Computed values

LAK run on half-Heusler BiPdLa finished: isotropic shear modulus = 30.1 GPa, isotropic Young's modulus = 77.9 GPa, isotropic Poisson's ratio = 0.293, elastic constant C11 = 108 GPa, elastic constant C12 = 40.3 GPa, elastic constant C13 = 40.3 GPa; vs experimental value: Young's modulus 83 GPa (half-Heusler, polycrystal, PEM)
PBE+D3 run on CoF2 (space group P42/mnm) (remark: D3 may have made this false) finished: isotropic shear modulus = 32.2 GPa, isotropic Young's modulus = 87.8 GPa, isotropic Poisson's ratio = 0.363, elastic constant C11 = 119 GPa, elastic constant C12 = 101 GPa, elastic constant C13 = 86.6 GPa; vs experimental value: shear modulus 39.22 GPa (rutile, 298 K, Hill average from single-crystal elastic constants, resonance), Poisson's ratio 0.347 (rutile, 298 K, Hill average from single-crystal elastic constants, ultrasonic pulse)
rVV10 run on L12 AlZr3 finished: isotropic shear modulus = 55.8 GPa, isotropic Young's modulus = 141 GPa, isotropic Poisson's ratio = 0.267, elastic constant C11 = 148 GPa, elastic constant C12 = 77.7 GPa, elastic constant C13 = 77.7 GPa; vs experimental value: Young's modulus 135 GPa (L1_2)
optB88-vdW run on filled skutterudite CeFe4P12 (space group Im-3) finished: isotropic shear modulus = 130 GPa, isotropic Young's modulus = 304 GPa, isotropic Poisson's ratio = 0.168, elastic constant C11 = 339 GPa, elastic constant C12 = 59.4 GPa, elastic constant C13 = 59.4 GPa
LAK run on B1 KCl finished: isotropic shear modulus = 12.0 GPa, isotropic Young's modulus = 30.9 GPa, isotropic Poisson's ratio = 0.284, elastic constant C11 = 58.2 GPa, elastic constant C12 = 6.7 GPa, elastic constant C13 = 6.7 GPa; vs experimental value: shear modulus 9.4 GPa (295 K, Voigt-Reuss-Hill average of measured elastic constants), Young's modulus 24.25 GPa (NaCl structure, polycrystal, 298 K, Voigt-Reuss-Hill average of single-crystal constants, from single-crystal elastic constants), Poisson's ratio 0.27 (cubic, polycrystal, 293 K), C11 40.95 GPa (adiabatic), C12 6.6 GPa (300 K)
rVV10 run on Ti3SiC2 (space group P63/mmc) finished: isotropic shear modulus = 135 GPa, isotropic Young's modulus = 324 GPa, isotropic Poisson's ratio = 0.198, elastic constant C11 = 351 GPa, elastic constant C12 = 85.1 GPa, elastic constant C13 = 98.9 GPa; vs experimental value: shear modulus 139 GPa, Young's modulus 339 GPa, Poisson's ratio 0.2
HSE06+D3 run on FeCaSi2O6 (space group C2/c) finished: isotropic shear modulus = 56.4 GPa, isotropic Young's modulus = 147 GPa, isotropic Poisson's ratio = 0.300, elastic constant C11 = 223 GPa, elastic constant C12 = 92.3 GPa, elastic constant C13 = 70.7 GPa; vs experimental value: shear modulus 61.8 GPa (Brillouin scattering)
OFR2 run on B1 PbSe finished: isotropic shear modulus = 30.8 GPa, isotropic Young's modulus = 77.8 GPa, isotropic Poisson's ratio = 0.265, elastic constant C11 = 141 GPa, elastic constant C12 = 12.5 GPa, elastic constant C13 = 12.5 GPa; vs experimental value: shear modulus 25.4 GPa, Young's modulus 64.8 GPa, Poisson's ratio 0.29 (300 K, ultrasonic pulse-echo), C11 123.7 GPa (rock salt, 298 K), C12 19.3 GPa (300 K)